First-principles data

At the r2SCAN+rVV10 level, Al2Te2IBr [Cm] shows a calculated smallest direct gap including spin–orbit coupling (SOC) of 2.20 eV.
At the r2SCAN+rVV10 level, Na3MgIn3I8 [No. 166] shows a calculated smallest direct gap including spin–orbit coupling (SOC) of 2.70 eV.
As measured, KSbS2 (C2/c) has a band gap of 1.67 eV (polycrystal, 300 K, database entry flagged as not calculated). At the r2SCAN+rVV10 level, KSbS2 [No. 13] shows a calculated smallest direct gap including spin–orbit coupling (SOC) of 1.83 eV.
According to r2SCAN+rVV10, OsC4O4Cl2 [P42/mnm] has a calculated smallest direct gap including spin–orbit coupling (SOC) of 2.70 eV.
At the r2SCAN+rVV10 level, NaAgZrTe3 [No. 11] shows a calculated smallest direct gap including spin–orbit coupling (SOC) of 0.18 eV.
At the r²SCAN level, MgAuF5 [No. 2] shows a calculated smallest direct gap including spin–orbit coupling (SOC) of 2.81 eV.
At the r2SCAN+rVV10 level, AgSnAsTe3 [P21/m] shows a calculated smallest direct gap including spin–orbit coupling (SOC) of 0.62 eV.
At the r²SCAN level, Rb3Tl3CdF8 [No. 166] shows a calculated smallest direct gap including spin–orbit coupling (SOC) of 4.02 eV.